DFT results

ordered Cd$_{0.25}$Hg$_{0.25}$Zn$_{0.5}$Se$_{0.5}$Te$_{0.5}$ [Pm], 1 + 1 superlattice | r²SCAN | hole effective mass m$_{h}$* harmonically averaged over directions 0.165 mₑ
Cu: the Cu(100) surface with 2 Cu and 1 Si added, structure 3d49b8 | r²SCAN | ΔE vs. initial structure -0.83 eV
VTaC$_{2}$ [R$\bar{3}$m] | MS2 | theoretical E$_{gap}$ 0.00 eV
Sr2FeSn2O7 [P-421m] | PBE+U | lattice parameter a 8.637 Å | c 5.669 Å
BiRhTe [P2$_{1}$3] | r²SCAN+D4 | average volume per atom 23.3 A^3/atom
CuI:Li ([Li] = 10^16.5 cm⁻³, growth temperature 190 °C, anion share 1) | VASP (PBEsol with hybrid band edges) | log₁₀ of the valence-band hole concentration in cm⁻³ 18.99 | acceptor binding energy 0.150 eV | log10(compensating charge concentration [cm^-3]) 15.93 | decimal logarithm of the solubility in atoms per cubic centimetre 21.14 | chemical-potential supersaturation -0.427 eV
CaScFeGa$_{6}$ [F$\bar{4}$3m] | r²SCAN | mass per unit volume 5.85 g cm⁻³ | energy above the convex hull of competing phases 75 meV/atom | crystal binding energy relative to isolated atoms 3.48 eV/atom | N(E$_{F}$) 0.30 per eV per atom
MoAlB MAB phase, (001) face, 7.7 Å film | r²SCAN+rVV10 (remark: doubtful: it includes the strain energy of another functional's geometry) | surface energy σ 3.22 J m⁻²
Cu$_{3}$NbTe$_{2}$Se$_{2}$ [Cmm2] | r²SCAN | magnetic moment 0.00 Bohr magnetons per atom
Nb3Ga2 [P4/mbm] | r²SCAN | width of the spectral range with hyperbolic behavior 0.00 eV | L* colour parameter 76 | lowest principal plasma energy 3.13 eV | −ε′/ε″ (633 nm) 0.00
ordered Rb$_{0.5}$Na$_{0.5}$NiF$_{3}$ [P4mm] | r²SCAN+U | E$_{form}$ -2.60 eV/atom
fluorite-type LuH2 [Fm-3m], +2.25% biaxial strain in the (001) plane | r²SCAN | lowest optical-branch frequency at the BZ center (negative for an imaginary mode) 935.7 1/cm | ab-plane electron-phonon resistivity at 300 K 14.84 μΩ·cm | c-axis ρ$_{e}$-ph at 300 K 15.58 μΩ·cm | electron-phonon coupling strength λ 0.348 | electronic MFP λ$_{e}$ (T = 300 K) 9.468 nm [measured: unstrained LuH2 (cubic fluorite, Fm-3m): resistivity = 9.3 μΩ cm (295 K, four-probe resistivity)]
LaBi$_{2}$O$_{4}$I [P4/mmm] | r²SCAN | ε$_{inf}$ 6.13
Tl2AuSbSe4 [I-42m] | r²SCAN+rVV10 | mass per unit volume 7.91 g cm⁻³ | energy above the convex hull of competing phases 120 meV/atom | crystal binding energy relative to isolated atoms 2.96 eV/atom
ordered Cs$_{0.25}$K$_{0.75}$F [C2/m] | HSE06 | average volume per atom 21.5 A^3/atom
Sc$_{2}$Ni$_{3}$Si$_{6}$ [Cmmm] | PBE | mass per unit volume 4.51 g cm⁻³ | crystal binding energy relative to isolated atoms 5.18 eV/atom | N(E$_{F}$) 0.25 per eV per atom
PtI3Cl [Cc] | r²SCAN+rVV10 | mass per unit volume 6.22 g cm⁻³ | energy above the convex hull of competing phases 64 meV/atom | crystal binding energy relative to isolated atoms 2.60 eV/atom
Na$_{8}$S$_{3}$ [R$\bar{3}$m] | PBEsol | theoretical E$_{gap}$ 0.00 eV
Na2TiCl4 [Pbam] | PBE | E$_{form}$ -1.64 eV/atom
gamma-MoC [P-6m2], (11-20) surface, 10.2 Å film | PBE | average nearest-neighbour interatomic distance 2.139 Å | slab thickness d between the centres of the outermost atoms 8.571 Å | shortest interatomic distance d$_{min}$ 2.032 Å
Mg$_{2}$ZnO$_{3}$ [P$\bar{3}$m1], +1% uniaxial strain along [0001] | revPBE+D3(BJ) | hole effective mass m$_{h}$* harmonically averaged over directions 1.084 mₑ | E$_{strained}$ − E$_{unstrained}$ 0.795 meV/atom | uniaxial stress (tension positive) 2.718 GPa
Ga$_{2}$AlBN$_{4}$ [P$\bar{4}$2m] | PBEsol on HSE06 bands with spin–orbit coupling | directionally averaged electron mobility at 300 K 883.3 cm² V⁻¹ s⁻¹ | electron mobility (⊥ c, 300 K) 859.2 cm² V⁻¹ s⁻¹ | c-axis electron mobility at 300 K 931.5 cm² V⁻¹ s⁻¹ | average electron mobility in the strained plane at 300 K 859.2 cm² V⁻¹ s⁻¹ | electron drift mobility at 300 K, perpendicular to the strain plane 931.5 cm² V⁻¹ s⁻¹ | directionally averaged hole mobility at 300 K 74.09 cm² V⁻¹ s⁻¹
FeReO5 [C2/c] | r²SCAN+U | mass per unit volume 4.85 g cm⁻³
GaSbSeTe$_{2}$ [Imm2], +1% uniaxial strain along [001] | PBEsol | E$_{strained}$ − E$_{unstrained}$ 0.431 meV/atom | uniaxial stress (tension positive) 0.613 GPa